Calculations on tetragonal Cu$_{2}$InBSe$_{4}$ (I$\bar{4}$) with r2SCAN yield an elastic stiffness constant C$_{11}$ of 103 GPa, an elastic stiffness constant C$_{12}$ of 56.7 GPa, an elastic stiffness constant C$_{13}$ of 62.7 GPa, an elastic stiffness constant C$_{33}$ of 107 GPa, an elastic stiffness constant C$_{44}$ of 42.4 GPa and an elastic stiffness constant C$_{66}$ of 40.6 GPa.
With r2SCAN, we obtain for triclinic iridium palladium boride (Ir$_{4}$PdB$_{4}$) (P$\bar{1}$) an elastic stiffness constant C$_{11}$ of 327 GPa, an elastic stiffness constant C$_{12}$ of 184 GPa, an elastic stiffness constant C$_{13}$ of 233 GPa, an elastic stiffness constant C$_{22}$ of 344 GPa, an elastic stiffness constant C$_{23}$ of 134 GPa and an elastic stiffness constant C$_{33}$ of 314 GPa.
Calculations on ScHf2NbC4 (P2/m) with r2SCAN yield an elastic stiffness constant C$_{11}$ of 491 GPa, an elastic stiffness constant C$_{12}$ of 116 GPa, an elastic stiffness constant C$_{13}$ of 123 GPa, an elastic stiffness constant C$_{22}$ of 484 GPa, an elastic stiffness constant C$_{23}$ of 122 GPa and an elastic stiffness constant C$_{33}$ of 475 GPa.
With r2SCAN, we obtain for tetragonal intermetallic HfAu$_{2}$ (I4/mmm) (remark: elastically unstable) an elastic stiffness constant C$_{11}$ of 177 GPa, an elastic stiffness constant C$_{12}$ of 184 GPa, an elastic stiffness constant C$_{13}$ of 131 GPa, an elastic stiffness constant C$_{33}$ of 295 GPa, an elastic stiffness constant C$_{44}$ of 63.7 GPa and an elastic stiffness constant C$_{66}$ of 108 GPa.
With r2SCAN, we obtain for NaCl-type hafnium carbide an elastic stiffness constant C$_{11}$ of 520 GPa, an elastic stiffness constant C$_{12}$ of 109 GPa and an elastic stiffness constant C$_{44}$ of 188 GPa. In experiments on it, the C11 is 500 GPa (B1 NaCl, 298 K), the C12 is 114 GPa (B1 NaCl, 298 K) and the C44 is 180 GPa.
Calculations on tetragonal strontium tin bismuth nitride (Sr$_{2}$SnBiN) (P4/mmm) with r²SCAN+rVV10 yield an elastic stiffness constant C$_{11}$ of 97.9 GPa, an elastic stiffness constant C$_{12}$ of 24.2 GPa, an elastic stiffness constant C$_{13}$ of 36.7 GPa, an elastic stiffness constant C$_{33}$ of 110 GPa, an elastic stiffness constant C$_{44}$ of 37.0 GPa and an elastic stiffness constant C$_{66}$ of 25.8 GPa.
With r²SCAN+rVV10, we obtain for monoclinic SrSn$_{2}$Cl$_{6}$·5H$_{2}$O (C2/c) an elastic stiffness constant C$_{46}$ of -0.8 GPa.
With r2SCAN, we obtain for rhombohedral La$_{2}$Pd$_{6}$BAs (R$\bar{3}$m) an elastic stiffness constant C$_{11}$ of 182 GPa, an elastic stiffness constant C$_{12}$ of 92.4 GPa, an elastic stiffness constant C$_{13}$ of 101 GPa, an elastic stiffness constant C$_{33}$ of 155 GPa, an elastic stiffness constant C$_{44}$ of 44.0 GPa and an elastic stiffness constant C$_{14}$ of -13.8 GPa.
Calculations on rhombohedral intermetallic Ti$_{2}$Cr$_{3}$Mn (R$\bar{3}$m) with r2SCAN yield an elastic stiffness constant C$_{11}$ of 328 GPa, an elastic stiffness constant C$_{12}$ of 163 GPa, an elastic stiffness constant C$_{13}$ of 121 GPa, an elastic stiffness constant C$_{33}$ of 258 GPa, an elastic stiffness constant C$_{44}$ of 83.9 GPa and an elastic stiffness constant C$_{14}$ of 11.6 GPa.
Calculations on monoclinic intermetallic Ta$_{4}$RhPt$_{3}$ (C2/m) with r2SCAN yield an elastic stiffness constant C$_{46}$ of -14.9 GPa.
With r2SCAN, we obtain for monoclinic intermetallic Mn$_{2}$Fe (Cm) an elastic stiffness constant C$_{46}$ of 7.2 GPa.
Calculations on La4RuZn (F-43m) with r2SCAN yield an elastic stiffness constant C$_{11}$ of 67.0 GPa, an elastic stiffness constant C$_{12}$ of 38.4 GPa and an elastic stiffness constant C$_{44}$ of 11.9 GPa.